Calculated properties

CoO7P2Ra (P-1) / r2SCAN+U shifted to the HSE06 gap / principal refractive index at 589 nm (13° from b) 1.68 / n(589 nm) at 22° from c 1.69 / refractive index for 589 nm light polarised at an angle of 29° to the a-axis 1.71
Tl2Ag2NpSe4 (C2/m) / r2SCAN+rVV10 shifted to the HSE06 gap / principal refractive index at 589 nm (31° from b) 3.52 / n(589 nm) at 30° from c 3.54 / index of refraction at 589 nm approximately perpendicular to the bc-plane 3.76
Fr(O2)4 (Immm) / r2SCAN shifted to the HSE06 gap / refractive index n along [100] at λ = 589 nm 2.71 / n (E ∥ b, λ = 589 nm) 4.00 / nc(589 nm) 1.80
BiSe3Si (R-3) / r2SCAN+rVV10 shifted to the HSE06 gap / refractive index perpendicular to the c axis at 589 nm 4.09 / nc(589 nm) 3.68
(C6H18N2)Cl2 (P-1) / r2SCAN+rVV10 shifted to the HSE06 gap / n(589 nm) at 39° from c 1.62 / refractive index for 589 nm light polarised at an angle of 29° to the a-axis 1.62 / principal refractive index at 589 nm (48° from b) 1.65
Rb2SiSe3 (C2/m) / r2SCAN+rVV10 shifted to the HSE06 gap / n (E ∥ b, λ = 589 nm) 2.01 / refractive index n along [100] at λ = 589 nm 2.13 / refractive index along c* at a wavelength of 589 nm 2.15
Am3CmZr4O14 (R-3m) / r2SCAN shifted to the HSE06 gap / refractive index perpendicular to the c axis at 589 nm 2.12 / nc(589 nm) 2.07
RbTmMgTe3 (Cmcm) / r2SCAN+rVV10 shifted to the HSE06 gap / refractive index n along [100] at λ = 589 nm 2.77 / n (E ∥ b, λ = 589 nm) 2.52 / nc(589 nm) 2.69
BIBO (bismuth triborate) / r2SCAN shifted to the HSE06 gap / principal refractive index at 589 nm (4° from b) 1.78 / refractive index for 589 nm light polarised at an angle of 52° to the a-axis 1.80 / n(589 nm) at 37° from c 1.91
CdCu2S2SiTe2 (C2) / r2SCAN shifted to the HSE06 gap / n(589 nm) at 17° from c 3.15 / n (E ∥ b, λ = 589 nm) 3.22 / refractive index for 589 nm light polarised at an angle of 43° to the a-axis 3.27
AgBiO5Se (C2/c) / r2SCAN shifted to the HSE06 gap + SOC / refractive index for 589 nm light polarised at an angle of 10° to the a-axis 2.16 / n (E ∥ b, λ = 589 nm) 2.18 / refractive index approximately perpendicular to (001) at a wavelength of 589 nm 2.72
Br6GeNa2Zn (R3) / r2SCAN+rVV10 shifted to the HSE06 gap / refractive index perpendicular to the c axis at 589 nm 1.99 / nc(589 nm) 1.89
Br4GdLa3O4 (P4mm) / r2SCAN shifted to the HSE06 gap / refractive index perpendicular to the c axis at 589 nm 2.04 / nc(589 nm) 1.98
Br2Pb3Po2 (C2/m) / r2SCAN+rVV10 shifted to the HSE06 gap / n(589 nm) at 26° from c 3.51 / n (E ∥ b, λ = 589 nm) 5.57 / refractive index for 589 nm light polarised at an angle of 15° to the a-axis 5.51
BiMnO4 (Cmcm) / r2SCAN+U shifted to the HSE06 gap / refractive index n along [100] at λ = 589 nm 2.70 / n (E ∥ b, λ = 589 nm) 2.66 / nc(589 nm) 2.41
Cl10Cs3ORe2 (I4/mmm) / r2SCAN+rVV10 shifted to the HSE06 gap / refractive index perpendicular to the c axis at 589 nm 1.92 / nc(589 nm) 2.48
Ba11S26Ta6 (P1) / r2SCAN+rVV10 shifted to the HSE06 gap / n(589 nm) at 30° from c 3.09 / principal refractive index at 589 nm (38° from b) 3.13 / refractive index for 589 nm light polarised at an angle of 33° to the a-axis 3.15
potassium chromate (Pnma) / r2SCAN shifted to the HSE06 gap / refractive index n along [100] at λ = 589 nm 1.90 / n (E ∥ b, λ = 589 nm) 1.88 / nc(589 nm) 1.88 [expt.: refractive index = 1.722 (tarapacaite, α, orthorhombic, single crystal, at 589 nm), refractive index = 1.74 (rhombic, at 589 nm)]
Ag2O7P2 (C2/m) / r2SCAN shifted to the HSE06 gap / refractive index for 589 nm light polarised at an angle of 26° to the a-axis 1.83 / n(589 nm) at 44° from c 3.46 / n (E ∥ b, λ = 589 nm) 4.99
Bi2MgO6V (P21/c) / r2SCAN+U shifted to the HSE06 gap / n(589 nm) at 59° from c 2.47 / refractive index for 589 nm light polarised at an angle of 25° to the a-axis 2.59 / n (E ∥ b, λ = 589 nm) 2.61
Br8Co2CsY (C2/m) / r2SCAN+U+rVV10 shifted to the HSE06 gap / n (E ∥ b, λ = 589 nm) 1.82 / refractive index for 589 nm light polarised at an angle of 37° to the a-axis 1.83 / n(589 nm) at 25° from c 1.87
CeN6Na3U2 (C2/m) / r2SCAN shifted to the HSE06 gap / n(589 nm) at 34° from c 2.20 / principal refractive index at 589 nm (44° from b) 2.78 / principal refractive index at 589 nm (46° from b) 2.87
AgB2Br8K (R-3) / r2SCAN+rVV10 shifted to the HSE06 gap / refractive index perpendicular to the c axis at 589 nm 1.94 / nc(589 nm) 1.93
IOTl3 (P63/mmc) / r2SCAN+rVV10 shifted to the HSE06 gap / refractive index perpendicular to the c axis at 589 nm 3.29 / nc(589 nm) 3.02
ordered BiTe0.5S2.5 (Cmcm) / r2SCAN+rVV10 shifted to the HSE06 gap / refractive index n along [100] at λ = 589 nm 4.70 / n (E ∥ b, λ = 589 nm) 3.41 / nc(589 nm) 3.66
CsGaO4Ti (Cm) / r2SCAN shifted to the HSE06 gap / n (E ∥ b, λ = 589 nm) 1.74 / refractive index for 589 nm light polarised at an angle of 8° to the a-axis 1.76 / refractive index approximately perpendicular to (001) at a wavelength of 589 nm 1.76 [expt.: CsGaO4Ti (alloy, Pbcm): refractive index = 1.776 (at 589 nm, greatest principal value, immersion)]
C16H14CuN8 (P21/c) / r2SCAN+rVV10 shifted to the HSE06 gap / n (E ∥ b, λ = 589 nm) 1.78 / index of refraction at 589 nm approximately perpendicular to the bc-plane 1.86 / n(589 nm) at 3° from c 2.06
Ac2BaO5Pt (P4/mbm) / r2SCAN shifted to the HSE06 gap / refractive index perpendicular to the c axis at 589 nm 2.24 / nc(589 nm) 2.25
F6NpTl2 (Cmcm) / r2SCAN shifted to the HSE06 gap / refractive index n along [100] at λ = 589 nm 1.77 / n (E ∥ b, λ = 589 nm) 1.77 / nc(589 nm) 1.75
C12Cl10S2 (C2/c) / r2SCAN+rVV10 shifted to the HSE06 gap / refractive index approximately perpendicular to (001) at a wavelength of 589 nm 1.74 / n (E ∥ b, λ = 589 nm) 2.14 / refractive index for 589 nm light polarised at an angle of 9° to the a-axis 2.16
NdPaSe4 (C2/m) / r2SCAN+rVV10 shifted to the HSE06 gap / index of refraction at 589 nm approximately perpendicular to the bc-plane 2.55 / n(589 nm) at 5° from c 3.17 / n (E ∥ b, λ = 589 nm) 3.18
CrNaO8S2 (P-3) / r2SCAN+U shifted to the HSE06 gap / refractive index perpendicular to the c axis at 589 nm 1.70 / nc(589 nm) 1.71